r2SCAN+rVV10 predicts that PuICl (space group P3m1) has an interband contribution to ε_2 at 3 eV of 0.99 and an interband contribution to ε_2 at 5 eV of 2.5. r2SCAN+U+rVV10 gives Tl2Mn2Br7 (space group P-1) an occupied Br 4p band centre relative to the VBM of -2.36 eV. r²SCAN gives Ra2MgO2F2 (space group I4/mmm) a magnetic moment of 0.0 Bohr magnetons per atom. r2SCAN+D3(BJ)-ATM gives a neutral Zr-site vacancy (VZr) (site 2 of 2) in ZrPdAs (space group P63/mmc) (36-atom cell, from the pure elements) (remark: doubtful) an E_form of 2.8 eV. r²SCAN predicts that CsCdRhF6 (space group Imma) has a ΔE_f of -2.3 eV/atom. r²SCAN predicts that L12 FePt3 has a largest local moment of 3.61 μ_B, a magnetization of 0.00 T, a Fermi-level spin polarization magnitude of 0.00 % and an energy of the lowest non-ferromagnetic order relative to the ferromagnetic state of -36 meV per magnetic atom. In experiments on it, the ordered moment is 3.3 μB (for Fe, neutron diffraction). In experiments on FePt3 (disordered, Fm-3m), the saturation moment per atom is 1 μB (disordered by plastic deformation, 24.9 at.% Fe). r²SCAN gives PdAgAu (space group I4mm) a volume of 16 Å³ per atom. r²SCAN predicts that AlTaO4 (space group P21/c) (at 600 K) has a frequency below which phonons contribute 50% of κ_L of 90 1/cm and a frequency below which phonons contribute 90% of κ_L of 275 1/cm. DFT-LDA gives KNaCa2F2Br4 (space group Amm2) a calculated E_g of 4.2 eV. r2SCAN+rVV10 gives La4AsP2S (space group Imma) a 450 nm reflectance of 29 %, a 550 nm reflectance of 30 %, a 633 nm reflectance of 29 % and a 650 nm reflectance of 29 %. r²SCAN gives Ag7Zn5 (space group C2/m) an electronic DOS at the Fermi energy of 0.25 per eV per atom. r²SCAN gives ZrTiO4 (space group Pc) (on the lattice of HfZrO4) a lowest zone-centre optic mode frequency (negative when imaginary) of 93.12 1/cm. GGA-PBEsol predicts that WCu2Ag (space group P4/mmm) has a product of resistivity and electron mean free path, averaged over directions of 9.344 10⁻¹⁶ Ω m², an in-plane ρ_0 × λ (⊥ c) of 7.658 10⁻¹⁶ Ω m², a product of resistivity and electron mean free path along the c direction of 16.70 10⁻¹⁶ Ω m², an isotropic Poisson ratio (VRH) of 0.346, a longitudinal sound velocity v_l (polycrystalline) of 4.609 km s⁻¹ and a v_t (polycrystal) of 2.235 km s⁻¹. r²SCAN gives Zr6ZnO (space group P-1) a ΔE_f of -0.8 eV/atom. HSE predicts that CaHOBr (space group P63mc) has a lowest zone-centre optic mode frequency (negative when imaginary) of 46.89 1/cm. GGA-PBEsol predicts that Mg2SiO4 (space group P-3m1) (-2.4% biaxial strain in the (0001) plane) has an average electron effective mass of 0.41 mₑ.